Computed values

r²SCAN gives Pd2BaGe2 [I4/mmm, No. 139] a bulk modulus K of 50 GPa.
r²SCAN gives Ni4LaSrAs2P2 [P4/mmm, No. 123] a bulk modulus K of 77 GPa.
r²SCAN gives Sn5In3Au4 [P2_1, No. 4] a bulk modulus K of 60 GPa.
GGA-PBEsol predicts that Hf3ZrN4 [P4/mmm] has a bulk modulus K of 285 GPa.
GGA-PBEsol predicts that dipotassium telluride [Fm-3m, No. 225] has a bulk modulus K of 14 GPa.
PET-OMAD-S (machine-learned potential) gives ZnMg3Se4 [P-43m, No. 215] a bulk modulus K of 49 GPa.
GGA-PBEsol gives NbTiC2 [P4/mmm, No. 123] a bulk modulus K of 296 GPa.
GGA-PBE gives NbTiCSe [P-3m1, No. 164] a bulk modulus K of 168 GPa.
PET-MAD-S 1.6 (machine-learned potential) gives Si2Ge3C7 [Cm] a bulk modulus K of 126 GPa.
GGA-PBEsol gives AlCu2Li [Fm-3m, No. 225] (same cell size and shape as LiAg2Al) a bulk modulus K of 32 GPa.
r2SCAN+rVV10 predicts that Ga3CuLa2 [P6/mmm, No. 191] has a bulk modulus K of 73 GPa.
Experimentally, YAlO3 (GdFeO3-type perovskite, Pnma) has a bulk modulus of 192 GPa (isothermal, from high-pressure compression). r²SCAN gives YAlO3 [Cmcm] a bulk modulus K of 213 GPa.
Experiment gives Hf (P63/mmc) a bulk modulus of 109 GPa (300 K). GGA-PBEsol predicts that hcp Hf [P63/mmc] has a bulk modulus K of 115 GPa.
r²SCAN gives double perovskite barium indium niobate a bulk modulus K of 157 GPa.
Measurements on Lu (P63/mmc) find a bulk modulus of 50 GPa. GGA-PBEsol gives hcp lutecium a bulk modulus K of 51 GPa.
GGA-PBE predicts that SnAuPd [I4/mmm, No. 139] has a bulk modulus K of 105 GPa.
Experiment gives W (phase not stated) a bulk modulus of 314.1 GPa (80 K, isotropic average from single-crystal elastic constants). GGA-PBE predicts that A15 wolfram has a bulk modulus K of 298 GPa.
r²SCAN predicts that Cd2Gd [P6/mmm, No. 191] has a bulk modulus K of 58 GPa.
GGA-PBEsol predicts that CsCl-type CaPd [Pm-3m] has a bulk modulus K of 63 GPa.
When BaFBr (P4/nmm) is measured, the bulk modulus is 38 GPa. GGA-PBEsol predicts that matlockite-type BaFBr [P4/nmm, No. 129] has a bulk modulus K of 43 GPa.
GGA-PBEsol gives NiMoWAl [F-43m, No. 216] a bulk modulus K of 226 GPa.
GGA-PBEsol predicts that antifluorite dilithium telluride has a bulk modulus K of 27 GPa.
r2SCAN+rVV10 predicts that TlKBr2 [Amm2, No. 38] has a bulk modulus K of 20 GPa.
Measurements on Mg (P63/mmc) find a bulk modulus of 36.9 GPa (hexagonal, single crystal, 0 K, Reuss value from single-crystal elastic constants). PET-OMAD-S (machine-learned potential) gives hcp elemental magnesium a bulk modulus K of 35 GPa.
GGA-PBE predicts that Al2NiRh [P4/mmm, No. 123] has a bulk modulus K of 175 GPa.
PET-OMat-S+D3(BJ) (machine-learned potential) predicts that InBiSe3 [P2_1/m, No. 11] has a bulk modulus K of 35 GPa.
As measured, CrO(OH) (Pmn21) has a bulk modulus of 191 GPa (300 K, synchrotron X-ray diffraction to 6.2 GPa). r2SCAN+U gives chromium(III) oxyhydroxide [Pmn2_1, No. 31] a bulk modulus K of 182 GPa.
r²SCAN predicts that Ti3YGdN5 [R3m, No. 160] has a bulk modulus K of 230 GPa.
PET-OMAD-S (machine-learned potential) predicts that CdGeN2 [R-3m] has a bulk modulus K of 183 GPa.
PET-OMAD-S (machine-learned potential) predicts that half-Heusler CdLiAs [F-43m, No. 216] has a bulk modulus K of 48 GPa.
GGA-PBE gives Rh3Y [Pm-3m, No. 221] a bulk modulus K of 161 GPa.
PET-OMat-S (machine-learned potential) gives Cd3Ni [Pm-3m, No. 221] a bulk modulus K of 91 GPa.